crystal; symmetry; system; measured; method; result
B1 PbS; -; +2.4% isotropic strain within the (001) plane; -; PBEsol; lowest optical phonon at the zone centre (negative if imaginary) -34.46 cm⁻¹
Lu6WO12; #148; -; -; r2SCAN; "density 9.76 g/cm³; energy above competing phases -10 meV/atom; cohesive energy 7.18 eV/atom"
Li2HfO3; #12; -; Li2HfO3 (Cc): density 6.54 g/cm³ (directly measured, not X-ray density); r2SCAN+rVV10; "density 6.65 g/cm³; energy above competing phases 35 meV/atom; cohesive energy 6.09 eV/atom"
Sc3InO; Pm-3m; -; -; linear response in PBEsol; electron-phonon coupling λ 0.28
zinc-blende FeAs; -; -; FeAs (Pnma): volume 13.81 Å³/atom (diffraction); r2SCAN; volume 21.1 Å³ per atom
Ba2Mn3FeGe4; P42/nnm; -; -; r2SCAN; "density 5.93 g/cm³; energy above competing phases 50 meV/atom; cohesive energy 3.81 eV/atom; states at Fermi level 0.30 per eV per atom"
K5Ti3O6F5; P21/m; -; -; a symmetry test for piezoelectricity; "size of the longitudinal piezoelectric coefficient d along c 0.0 pC/N; largest coupling of a longitudinal thickness vibration 0.0 %; largest longitudinal piezoelectric strain coefficient 0.0 pC/N; largest longitudinal piezoelectric stress coefficient 0.00 C/m²; largest transverse coefficient e31,f of a clamped film 0.00 C/m²; largest longitudinal piezoelectric voltage coefficient 0 mV m/N"
TaNiAs; #62; -; -; r2SCAN; magnetic moment 0.00 μB per atom